DFT results

compound, space group, system, functional, result
intermetallic SrAl3, Cmcm, pH: 7, "a Pourbaix diagram (r²SCAN, with tabulated energies of ions and oxides)", "Pourbaix decomposition energy at pH 7 and 0 V 4.49 eV/atom; mole fraction of constituent elements other than O and H leached or evolved as gas at 0 V, pH 7 25 %"
Sc12V8C19 (scandium vanadium carbide), R-3m, pH: 7, "a Pourbaix diagram (r²SCAN, with tabulated energies of ions and oxides)", "Pourbaix decomposition energy at pH 7 and 0 V 1.84 eV/atom; mole fraction of constituent elements other than O and H leached or evolved as gas at 0 V, pH 7 49 %; Pilling–Bedworth ratio for the O-containing solids formed at pH 7 and 0 V 1.3"
intermetallic Mn2Rh3Al, Cmmm, pH: 7, "a Pourbaix diagram (r²SCAN, with tabulated energies of ions and oxides)", "Pourbaix decomposition energy at pH 7 and 0 V 0.69 eV/atom; mole fraction of constituent elements other than O and H leached or evolved as gas at 0 V, pH 7 33 %"